ordered Hg$_{0.25}$Cd$_{0.75}$Te in P$\bar{4}$m2 was studied in HSE06 + SOC, where its undoped electrical conductivity over relaxation time along the a axis at 600 K equals 0.00093 ×10¹⁸ per Ω m s, its undoped electrical conductivity over relaxation time along the a axis at 900 K equals 0.025 ×10¹⁸ per Ω m s, its undoped electrical conductivity over relaxation time along the c axis at 600 K equals 0.00090 ×10¹⁸ per Ω m s and its undoped electrical conductivity over relaxation time along the c axis at 900 K equals 0.024 ×10¹⁸ per Ω m s.
Within GGA-PBEsol, ordered Ag$_2$CdSnTe$_{3.5}$Se$_{0.5}$ in Cm (well-separated dopants) is found to have an E$_{int}$ of the pair (< 0 for attraction) of -0.018 eV.
Within an optimally tuned hybrid with spin-orbit coupling, Cu$_2$CdSiSe$_4$ in I$\bar{4}$2m is found to have a computed bandgap energy of 1.65 eV.
Within perturbation theory (r²SCAN), germanium diselenide (GeSe$_2$) in I$\bar{4}$2d is found to have an electronic dielectric constant supplied to AMSET of 6.5.
α-beryllium hydride was studied in HSEsol, Reuss's bound, as under hydrostatic pressure, where its B$_0$ equals 27 GPa.
Within r²SCAN, GdPdAl in P-62m (remark: metallic, and in good metals electrons carry most of the heat) is found to have a K/μ of 2.76, a longitudinal speed of sound of 4.25 km s⁻¹, a shear wave velocity of 2.10 km s⁻¹, an average elastic wave velocity v$_m$ of 2.36 km s⁻¹, a T$_{Debye}$ of 258 K and a minimum lattice thermal conductivity of 0.63 W m⁻¹ K⁻¹.
Within r²SCAN+rVV10, K2NaGaAs2 in Ibam is found to have an E$_{hull}$ of 0.0 meV per atom, an E$_{coh}$ of 2.67 eV per atom and a D$_{calc}$ of 3.32 g/cc. In experiments on K2NaGaAs2 (Ibam), the density is 3.25 g/cm³ (X-ray density).
Within r²SCAN+rVV10, TaBrCl$_4$ in P$\bar{1}$ is found to have an average Bader charge of Ta of 2.52 e, an average Bader charge of Br of -0.52 e and an average Bader charge of Cl of -0.50 e.
Within r²SCAN, rhombohedral LaGaO3 in R-3c (at 300 K) is found to have a phonon thermal conductivity of 3.4 W m⁻¹ K⁻¹, an isotope-pure lattice thermal conductivity (LTC) of 3.4 W m⁻¹ K⁻¹, a polycrystalline lattice thermal conductivity (100 nm grain size) of 3.1 W m⁻¹ K⁻¹, a thermal diffusivity due to phonons of 1.2 mm²/s, a constant-volume heat capacity of 2.84 MJ/(m³ K) and an anharmonic phonon line width in % of frequency (heat-capacity-weighted average) of 3.8.
Within r²SCAN+U+rVV10, KVCl4 in I-4 is found to have a vanadium site moment of 1.66 μB.
KAuCl2 in R-3m was studied in DD-RSH-CAM, where its computed bandgap energy equals 7.54 eV.
a film of a-Ga$_2$Hf$_2$O$_7$ on GaAs was studied in dielectric-dependent PBE0 (remark: a learned potential made the glass; this method failed its lab check), where its computed insulator band gap equals 5.597 eV.
Within r²SCAN-L, PtIn$_2$ in Fm$\bar{3}$m (ε$_{biax}$ = -2.4% in the (111) plane) is found to have an average volume per atom of 21.9 Å3/atom. Measurements on unstrained PtIn2 (Fm-3m) find a volume of 21.37 Å³/atom (diffraction).
Ba$_5$Al$_5$Sn in P$\bar{6}$m2 was studied in r²SCAN, where its λ$_{dip}$ (reflectance) equals 500 nm and its R at the reflectance dip equals 45 %.
Within r²SCAN+U+rVV10, NaLiMoBr6 in P-31c is found to have an E$_{hull}$ of 56 meV per atom and a D$_{calc}$ of 4.11 g/cc.
C$_{19}$H$_{15}$NO$_4$ in P$\bar{1}$ was studied in r²SCAN+rVV10, where its principal EFG component V$_{zz}$ at the N site equals -8.15 ×10²¹ V/m², its electric field gradient asymmetry η at the nitrogen nucleus equals 0.14, its unsigned quadrupole coupling constant (QCC) of N equals 4.03 MHz and its highest N NQR frequency equals 3.17 MHz.